Simulation summary

rhombohedral CrNi$_{2}$O$_{6}$Os (space group R3) was studied in r2SCAN+U, where its density equals 7.51 g/cm³ and its energy above competing phases equals 38 meV/atom. EuMnSi (space group Pnma) was studied in DFT-PBE, where its largest atomic moment equals 6.61 μB, its magnetisation equals 0.84 T, its size of the spin polarisation at Fermi level equals 44 % and its lead of parallel spins over the best other order equals -83 meV per magnetic atom. trigonal NiSe$_{4}$Ta$_{2}$ (space group P-3m1) was studied in r2SCAN+rVV10, where its density equals 9.22 g/cm³, its energy above competing phases equals 88 meV/atom, its cohesive energy equals 5.36 eV/atom and its states at Fermi level equals 0.41 per eV per atom. hexagonal nickel(II) sulfide (at 5 GPa) was studied in DFT-PBEsol, where its resistivity from phonons at 300 K (in the basal plane) equals 47.81 μΩ cm, its resistivity from phonons at 300 K (along c) equals 25.68 μΩ cm, its electron-phonon coupling constant λ equals 0.724 and its electrons' mean free path at 300 K equals 3.333 nm. Within hybrid DFT (HSE06), Ti2PoO6 (space group P-31m) is found to have a net moment of 0.00 μB per atom. Within r2SCAN+rVV10, trigonal C$_{3}$FScTa$_{4}$ (space group P-3m1) is found to have a volume of 12.8 Å³ per atom. Within DFT-PBEsol, TaVN (space group P4/nmm) is found to have a lowest optical phonon at the zone centre (negative if imaginary) of 109.2 cm⁻¹, a resistivity from phonons at 300 K (in the basal plane) of 11.59 μΩ cm, a resistivity from phonons at 300 K (along c) of 38.77 μΩ cm, an electron-phonon coupling constant λ of 0.378 and an electrons' mean free path at 300 K of 8.524 nm. Within GFN1-xTB (tight binding), α-silicon nitride (+0.8% biaxial strain in the (11-20) plane) (remark: doubtful) is found to have a hole mass (harmonic mean over directions) of 2.407 m_e. Within DFT (r2SCAN), rhombohedral ordered Na$_{0.5}$Li$_{2.5}$Sn (space group R3m) is found to have an energy of formation of -0.35 eV per atom. Within PET-OMAD-S (machine-learned potential), collapsed tetragonal Ca122 (space group I4/mmm) is found to have a bulk modulus of 96 GPa. Within r2SCAN+D4, rhombohedral LiSbO$_{3}$ (lithium antimonate) (space group R-3) (on the lattice of LiBiO3) is found to have a calculated smallest direct gap of 2.921 eV. Within DFT-PBEsol, NbSiAs (space group P4/nmm) (+2% biaxial strain in the (001) plane, other dimensions held) (remark: doubtful) is found to have a resistivity at 300 K of 48.8 μΩ cm. Experimentally, unstrained NbSiAs (P4/nmm) has a resistivity of 410 μΩ cm (300 K). tetragonal ordered GaSb$_{0.5}$P$_{0.5}$ (space group P-4m2) was studied in DFT (LDA), where its energy of mixing from GaSb and GaP in the F-43m structure equals 70.66 meV/atom. Within WC, AlB2-type scandium diboride is found to have a volume of 9.9 Å³ per atom. In the lab, it shows a volume of 10.08 Å³/atom (diffraction). Cu (copper) (at 12 GPa) was studied in DFT-PBEsol, where its resistivity at 300 K equals 1.4 μΩ cm. In experiments on Cu (Fm-3m) at ambient pressure, the resistivity is 1.673 μΩ cm (bulk). Within DFT (r2SCAN), orthorhombic Sn$_{2}$Zr (space group Fddd) is found to have a density of 7.98 g/cm³, an energy above competing phases of -45 meV/atom, a cohesive energy of 4.51 eV/atom and a states at Fermi level of 0.34 per eV per atom. Within DFT (r2SCAN), tetragonal ArO$_{6}$Si$_{3}$ (space group I4$_{1}$/amd) is found to have a density of 2.37 g/cm³, an energy above competing phases of 57 meV/atom and a cohesive energy of 5.77 eV/atom. rhombohedral K$_{2}$O$_{4}$Pd$_{3}$ (space group R-3m) was studied in DFT (r2SCAN) (remark: without LO-TO splitting), where its top optical phonon equals 574 cm⁻¹. orthorhombic AgAlCu$_{2}$Lu$_{2}$ (space group Cmcm) (no spin) was studied in DFT (r2SCAN), where its volume equals 17.6 Å³ per atom. RbPbF3 (space group R3c) was studied in hybrid DFT (HSE06), where its calculated band gap equals 5.15 eV. polar orthorhombic zirconia was studied in DFT-PBEsol, where its calculated band gap equals 3.82 eV. Measurements on ZrO2 (P21/c) find a band gap of 5.5 eV. Fe2F5 (space group C2/c) was studied in DFT-PBE, where its density equals 3.89 g/cm³, its energy above competing phases equals -7 meV/atom and its cohesive energy equals 4.33 eV/atom. cubic CdFe$_{3}$S$_{4}$ (space group P-43m) was studied in DFT (r2SCAN), where its gain of the lowest order found, collinear or not, over the try's own equals 25.8 meV per magnetic atom, its gain of a non-collinear order with the crystal held equals 0.0 meV per magnetic atom, its gain of a non-collinear order over the lowest collinear one equals 0.0 meV per magnetic atom, its gain of a non-coplanar order over the lowest flat or collinear one equals 0.0 meV per magnetic atom, its magnetisation with spins free to turn equals 0.00 T and its net moment per magnetic atom with spins free to turn equals 0.00 μB. Within r2SCAN+rVV10, rhombohedral NOU (space group R-3m) is found to have an energy of formation of -2.65 eV per atom. Within hybrid DFT (HSE06), monoclinic K$_{2}$PdF$_{4}$ (potassium tetrafluoropalladate(II)) (space group C2/m) is found to have a calculated band gap of 4.37 eV. Within r2SCAN+D4, averaged at 300 K, W2MoSe6 (space group P-62m) is found to have a mean hole mass of 1.20 mₑ. Within VASP (PBEsol), GaSb grown in a hydrogen ambient (10^−1 bar, 450 °C, anion share 0.7) with Zn at a doping level of 10^19.82 cm⁻³ and given a post-growth anneal at 450 °C is found to have a log10 of the holes per cm³ of 19.82, a log10 of the compensating charge per cm³ of 12.95 and a supersaturation of -0.424 eV. Within DFT-PBE, hcp hafnium (at 1.5 GPa) is found to have a lowest optical phonon at the zone centre (negative if imaginary) of 82.09 cm⁻¹. Within DFT (r2SCAN), hexagonal VB$_{2}$ (vanadium diboride) (space group P6$_{3}$/mmc) is found to have a density of 4.85 g/cm³, an energy above competing phases of 95 meV/atom, a cohesive energy of 6.36 eV/atom and a states at Fermi level of 0.19 per eV per atom. Experimentally, VB2 (hexagonal, P6/mmm) has a density of 5.1 g/cm³ (theoretical density) and a cohesive energy of 6.43 eV per atom (atomization energy from thermochemical data at 298 K). tetragonal Cs$_{4}$PdSn$_{4}$ (space group P4$_{2}$/n) was studied in hybrid DFT (HSE06), where its calculated band gap equals 1.18 eV. Within MACE-MPA-0 (machine-learned potential), NiAs-type PtSb (space group P6$_{3}$/mmc) is found to have a volume of 21.5 Å³ per atom. Experiment gives it a volume of 20.20 Å³/atom (diffraction). rhombohedral KN$_{3}$ (potassium azide) (space group R-3m) was studied in SevenNet-l3i5+D3(BJ) (machine-learned potential) (remark: without LO-TO splitting), where its top optical phonon equals 2183 cm⁻¹. Experiment gives KN3 (I4/mcm) a highest zone-centre phonon of 2030 cm⁻¹ (powder, IR spectroscopy).